First-principles data

r2SCAN+U predicts that CaCo4O5 in Pnnm has a largest atom-resolved magnetic moment of 2.48 μ_B, a magnetisation μ_0M of 0.00 T and a lowest energy among non-FM spin configurations, referenced to FM of -40.5 meV per magnetic atom.

r2SCAN+rVV10 predicts that WCoSi in F-43m has a largest atom-resolved magnetic moment of 0.51 μ_B, a magnetisation μ_0M of 0.24 T, an unsigned degree of spin polarisation at E_F of 85 % and a lowest energy among non-FM spin configurations, referenced to FM of 23 meV per magnetic atom.

r²SCAN gives LiFe3O5 in P1 a largest atom-resolved magnetic moment of 3.49 μ_B, a magnetisation μ_0M of 0.00 T and a lowest energy among non-FM spin configurations, referenced to FM of -456 meV per magnetic atom.

r2SCAN+U gives cesium nickel trichloride in Pm-3m a largest atom-resolved magnetic moment of 1.67 μ_B, a magnetisation μ_0M of 0.00 T and a lowest energy among non-FM spin configurations, referenced to FM of -108 meV per magnetic atom. As measured, CsNiCl3 (P63/mmc) has an ordered moment of 1.04 μB (for Ni, neutron scattering).

r2SCAN+U gives Ca2NiUO6 in R3 a largest atom-resolved magnetic moment of 1.70 μ_B, a magnetisation μ_0M of 0.00 T and a lowest energy among non-FM spin configurations, referenced to FM of -1 meV per magnetic atom.

r2SCAN+U predicts that CsLi2FeF6 in R-3m (remark: the magnetic order is undecided) has a largest atom-resolved magnetic moment of 4.11 μ_B, a magnetisation μ_0M of 0.00 T and a lowest energy among non-FM spin configurations, referenced to FM of 0.0 meV per magnetic atom.

r²SCAN predicts that EuMg3SiN4 in I41/a (remark: the magnetic order is undecided) has a largest atom-resolved magnetic moment of 6.77 μ_B and a magnetisation μ_0M of 0.73 T.

r2SCAN+U gives FeAsO4 in I41md a largest atom-resolved magnetic moment of 3.95 μ_B, a magnetisation μ_0M of 0.00 T and a lowest energy among non-FM spin configurations, referenced to FM of -90.6 meV per magnetic atom. Measurements on FeAsO4 (P21/c) find an ordered moment of 4.01 μB (for Fe, 4.2 K, time-of-flight neutron powder diffraction).

r²SCAN predicts that TlBa2PrCu2O7 in P4/mmm (remark: 4f moments left out) has a largest atom-resolved magnetic moment of 0.49 μ_B, a magnetisation μ_0M of 0.00 T and a lowest energy among non-FM spin configurations, referenced to FM of -54 meV per magnetic atom.

r²SCAN predicts that CoIr2Pd2 in R-3m has a largest atom-resolved magnetic moment of 2.22 μ_B, a magnetisation μ_0M of 0.00 T, an unsigned degree of spin polarisation at E_F of 0.0 % and a lowest energy among non-FM spin configurations, referenced to FM of -77 meV per magnetic atom.

r2SCAN+rVV10 predicts that UMnAsN in P4/nmm (remark: the magnetic order is undecided) has a largest atom-resolved magnetic moment of 3.68 μ_B, a magnetisation μ_0M of 0.00 T, an unsigned degree of spin polarisation at E_F of 0.0 % and a lowest energy among non-FM spin configurations, referenced to FM of -115 meV per magnetic atom.

r²SCAN predicts that GdMgFeH6 in F-43m (remark: the magnetic order is undecided) has a largest atom-resolved magnetic moment of 6.93 μ_B, a magnetisation μ_0M of 1.23 T, an unsigned degree of spin polarisation at E_F of 100 % and a lowest energy among non-FM spin configurations, referenced to FM of 2 meV per magnetic atom.